Computed values

Er₅Ga₃ in No. 193 / DFT (r2SCAN) (remark: 4f moments left out) / net spin moment: 0.10 μB/atom
CuGaGe in No. 216 / DFT (r2SCAN) / G-modulus: 26.7 GPa / Young's modulus (Y): 73.1 GPa
InOsO4 in P21/c / DFT (r2SCAN) / volume: 11.8 Å^3/atom
RbCoF₄ in No. 63 / r²SCAN+U / mass density: 3.37 g/cm3 / formation energy ΔE_cp relative to the most competing phases: 51 meV atom⁻¹
Pt₃InH in No. 221 / DFT (r2SCAN) / enthalpy of formation: -0.30 eV atom⁻¹
K2AgPBr6 in Fm-3m / r²SCAN+rVV10 / electron density-of-states effective mass: 0.64 mₑ / smallest principal value of the conduction-band effective mass tensor: 0.26 mₑ / electron effective mass in the heaviest direction: 0.26 mₑ / splitting between the lowest and next conduction bands at the conduction band minimum: 2.72 eV / valence-band DOS effective mass: 0.89 mₑ / smallest principal effective mass of holes: 0.32 mₑ
InAlPSb in P3m1 / DFT-PBEsol (remark: without LO-TO splitting) / highest optical phonon frequency at Γ: 404 1/cm
BaIrN in P63/mmc / r²SCAN+rVV10 / mass density: 7.38 g/cm3 / cohesive energy per atom: 5.53 eV atom⁻¹ / density of states at the Fermi level: 0.108 per eV per atom
InSbO₃ in No. 160 / DFT (r2SCAN) / volume: 15.8 Å^3/atom
Cd₂AsPSe₆ in No. 146, 2D form, N = 2 layers / MACE-MPA-0+D3(BJ) (machine-learned potential) / energy of cleavage: 0.35 J/m2
NbMo₂Al in No. 131 / DFT (r2SCAN) / width of the spectral range with hyperbolic behavior: 0.00 eV / chroma: 2 / L*: 80 / a* (CIE 1976 L*a*b*): 2 / CIE b*: -1 / minimum plasma frequency over polarization directions: 2.74 eV
TaWSi in No. 189 / DFT-PBE / volume: 15.5 Å^3/atom
LiPtAl₂ in No. 225, at the lattice parameters of LiPtGa₂ / DFT-PBEsol / lowest zone-center optical phonon frequency (negative if imaginary): 183.5 1/cm
NiMn₂VO₆ in No. 2 / r²SCAN+rVV10 / computed energy gap: 0.38 eV
WSSe in No. 160, 2D form, N = 2 layers / DFT (LDA) / energy of cleavage: 0.23 J/m2
Li6NBr3 in P21/c / DFT (r2SCAN) / mass density: 2.77 g/cm3 / formation energy ΔE_cp relative to the most competing phases: 17 meV atom⁻¹ / cohesive energy per atom: 3.05 eV atom⁻¹
InAl2N2As in I-4m2 / PET-OMat-S (machine-learned potential) / enthalpy of formation: -0.40 eV atom⁻¹
orthorhombic Cu₂GeSe₃(100) surface, t_film = 8.1 Å / DFT (r2SCAN) / vacuum work function: 5.19 eV
NdNiSb₂ in No. 129, face: (0 0 1) / r²SCAN, with faces that a learned potential relaxed and DFT didn't / nanoparticle formation energy ΔE_f at a size of 5 nm, using slab models relaxed only with a machine-learned interatomic potential: -0.604 eV atom⁻¹
LiPd2F5 in I41/amd / DFT (r2SCAN) / max. atomic moment: 1.39 μB / magnetisation μ_0M: 0.00 T / min(E_non-FM) − E_FM: -26 meV per magnetic atom
AuBe in No. 221 / DFT-PBE / volume: 13.0 Å^3/atom [experiment: AuBe (P213): volume 12.71 Å³/atom (diffraction)]
MgZn₂Se₃ in No. 119 / PET-OMat-S (machine-learned potential) / lowest zone-center optical phonon frequency (negative if imaginary): 62.81 1/cm / isotropic average of the lattice thermal conductivity tensor at 300 K: 11.40 W m⁻¹ K⁻¹ / in-plane (⊥ c) lattice thermal conductivity at 300 K: 12.79 W m⁻¹ K⁻¹ / lattice thermal conductivity (κ_xx + κ_yy + κ_zz)/3 at 300 K with one isotope per element: 11.89 W m⁻¹ K⁻¹ [experiment: MgZn2Se3 (alloy, P63mc): thermal conductivity 2.287 W/(m K) (295 K, photopyroelectric calorimetry)]
ZnSiN₂ in No. 166, +1.6% (0001) biaxial strain / PBEsol on HSE06 bands+SOC (remark: doubtful) / one-third of the trace of the electron mobility tensor at 300 K: 141.4 cm²/Vs / average electron mobility in the strained plane at 300 K: 141.8 cm²/Vs / mobility of electrons along the normal to the strained plane at T = 300 K: 140.6 cm²/Vs
KVOF₃ in No. 36 / DFT (r2SCAN) / max. atomic moment: 0.71 μB / magnetisation μ_0M: 0.00 T / min(E_non-FM) − E_FM: -8 meV per magnetic atom